Simulation summary

ordered Mg₀.₈Cd₀.₂S (I4̄m2), n-type carriers by HSE06 with spin–orbit coupling → S (600 K, doping 1e+18 cm⁻³) -416 μV/K, S (600 K, doping 1e+19 cm⁻³) -225 μV/K, S (600 K, doping 1e+20 cm⁻³) -74 μV/K
delafossite AgAlO2 (R-3m) by r²SCAN → calculated energy band gap 1.9 eV [experimental value: band gap 3.2 eV (3-layer polytype, powder, diffuse reflectance)]
TaRhCa₂O₆ (P2₁/c), n-type carriers by HSE06 with spin–orbit coupling → maximum S²σ/τ at 300 K 29 ×10¹⁰ W/(m K² s), maximum S²σ/τ at 600 K 61 ×10¹⁰ W/(m K² s), maximum S²σ/τ at 900 K 88 ×10¹⁰ W/(m K² s)
AlInZnO₄ (Cmcm), In-site Sn, at the chemical potential limit most favorable to the defect by r²SCAN with HSE06 band edges → formation energy with the Fermi level at midgap -0.87 eV
SiO₂ (C222₁), Li interstitial, at the chemical potential limit most favorable to the defect by r²SCAN with HSE06 band edges (remark: further charges may be stable) → formation energy E_f of the defect with charge +1 for a Fermi level at the top of the valence band -3.99 eV, formation energy E_f of the defect with charge 0 for a Fermi level at the top of the valence band 1.79 eV
PdMgTeO₆ (P3̄1c), hole-type charge carriers by HSE06 with spin–orbit coupling → maximum S²σ/τ at 300 K 30 ×10¹⁰ W/(m K² s), maximum S²σ/τ at 600 K 41 ×10¹⁰ W/(m K² s), maximum S²σ/τ at 900 K 42 ×10¹⁰ W/(m K² s)
HgCu₂GeSe₃S(111̄) (Cm), terminated by half a plane of Hg over S and, on the other side, terminated by half a plane of Hg over Se by r²SCAN → average surface energy 0.40 J/m^2, average isotropic surface stress (positive = tensile) -0.3 N/m
amorphous alumina–crystalline Hf₃NbN₄ interface, with 4.5 O/nm² at the interface by r²SCAN with HSE06 band edges (remark: a learned potential made the glass; doubtful) → p-type Schottky barrier height 3.622 eV